compound & method & bulk modulus by AFQMC [GPa] & volume by AFQMC [Å³ per atom] & correction by AFQMC to the volume [%] & experiment \\
\hline
chalcopyrite zinc germanium phosphide & AFQMC on the volume (with the RPA's size correction) & 88.9 & 19.93 & 0.2 & bulk modulus 79 GPa (energy-dispersive x-ray diffraction in a diamond anvil cell), volume 20.05 Å³/atom (diffraction) \\